Computed values

a hybrid's calculation of manganese's light (HSE06 ΔSCF on r²SCAN+U's structure, scaled to measurement) gives CdMoO₆Te in P4̄2₁m an Eem(Mn²⁺) of 2.044 eV.
a hybrid's calculation of manganese's light (HSE06 ΔSCF on r²SCAN+U's structure, scaled to measurement) predicts that beta-MgMoO₄ in C2/m has an Eem(Mn²⁺) of 1.623 eV.
a hybrid's calculation of manganese's light (HSE06 ΔSCF on r²SCAN+U's structure, scaled to measurement) predicts that triclinic CaO₅Si₂ has an Eem(Mn²⁺) of 2.3 eV.
a hybrid's calculation of manganese's light (HSE06 ΔSCF on r²SCAN+U's structure, scaled to measurement) gives Ga₃N₃OZn in P3m1 an Eem(Mn²⁺) of 2.292 eV.